Hg2INaO2 [P6222] by r2SCAN+rVV10 => volume 21 Å³ per atom [experiment: volume 21.50 Å³/atom (diffraction)]
ZnAl2SnN4 [Pm] by LDA => volume 12 Å³ per atom
Pt6SnTi [P4/mmm] by GGA-PBEsol => volume 15 Å³ per atom
NiRu5 [Cmmm] by GGA-PBEsol => volume 13 Å³ per atom
Pt12Th [R-3m] by r²SCAN => volume 17 Å³ per atom
BiMo2Nb4W [Pmmm] by r²SCAN => volume 18 Å³ per atom
LaAuIn [Imm2] by r²SCAN => volume 26 Å³ per atom [experiment: LaAuIn (P-62m): volume 24.79 Å³/atom (diffraction)]
N4ScTi5 [P-1] by r²SCAN => volume 12 Å³ per atom
TaZn5 [Cmmm] by r²SCAN => volume 15 Å³ per atom
ordered ZnSe0.25Te0.75 [R3m] by PBEsol+U => volume 27 Å³ per atom
BaN2Ti [P4/nmm] by r²SCAN => volume 16 Å³ per atom
Bi2GaGe [R-3m] by r2SCAN+rVV10 => volume 30 Å³ per atom
ordered Cs0.5Rb0.5EuSb [P4mm] by r2SCAN+rVV10 => volume 44 Å³ per atom
orthorhombic tungsten diphosphide, under biaxial strain of -1% in the (100) plane by MACE-MPA-0 (machine-learned potential) => volume 14 Å³ per atom [experiment: unstrained WP2 (Cmc21): volume 14.64 Å³/atom (diffraction)]
SeBr3 [Cm], at 3 GPa by rev-vdW-DF2 => volume 27 Å³ per atom
hcp Ar [P63/mmc] by rVV10 => volume 34 Å³ per atom